{"compound": "hafnium tungsten nitride (Hf3WN6)", "space_group": "Ia-3", "method": "DFT-r2SCAN", "ΔEf [eV/atom]": -1.4}
{"compound": "GdTaO4", "space_group": "P2/c", "method": "DFT-HSE06", "theoretical Eg (direct) [eV]": 6.07, "theoretical energy gap including spin-orbit interaction [eV]": 5.63}
{"compound": "marcasite NaO2", "method": "DFT-r2SCAN", "average volume per atom [Å³/atom]": 13, "measured": "volume = 13.53 Å³/atom (diffraction)"}
{"compound": "BaCuZn4", "space_group": "C2/m", "method": "DFT-r2SCAN", "spectral width of the indefinite-permittivity range [eV]": 0.00, "avg. Im ε_inter for λ from 800 to 2500 nm": 39}
{"compound": "Ba2SrNa", "space_group": "Pmmm", "method": "DFT (LDA)", "lowest zone-center optical phonon frequency (negative if imaginary) [1/cm]": 44.02}
{"compound": "gamma-Nb4N3", "method": "optPBE-vdW", "density of electronic states g(E) within roughly 0.2 eV on either side of the Fermi level [states/eV per atom]": 0.402}
{"compound": "BaAg2SiSe2S2", "space_group": "C2", "method": "r2SCAN+rVV10", "⟨q_Bader⟩(Ag) [e]": 0.34, "⟨q_Bader⟩(Ba) [e]": 1.50, "⟨q_Bader⟩(Si) [e]": 2.48, "⟨q_Bader⟩(Se) [e]": -1.09, "⟨q_Bader⟩(S) [e]": -1.25}
{"compound": "AgZn2Ga intermetallic", "space_group": "R3m", "method": "DFT-r2SCAN", "density of electronic states g(E) within roughly 0.2 eV on either side of the Fermi level [states/eV per atom]": 0.264, "mean Fermi velocity ⟨vF⟩ [10⁵ m/s]": 10.43}
{"compound": "SrAuZn intermetallic", "space_group": "C2/m", "method": "DFT-r2SCAN", "⟨q_Bader⟩(Sr) [e]": 1.38, "⟨q_Bader⟩(Au) [e]": -1.20, "⟨q_Bader⟩(Zn) [e]": -0.18}
{"compound": "In2Al2PAs3", "space_group": "R3m", "method": "DFT-PBEsol", "remark": "without LO-TO splitting", "highest Γ-point phonon frequency [1/cm]": 364}
{"compound": "Mg5PbSSe5", "space_group": "R3", "method": "DFT-r2SCAN", "theoretical lowest direct bandgap [eV]": 2.613}
{"compound": "YCoB5O10", "space_group": "P21/c", "method": "r2SCAN+U", "ΔEf [eV/atom]": -2.8}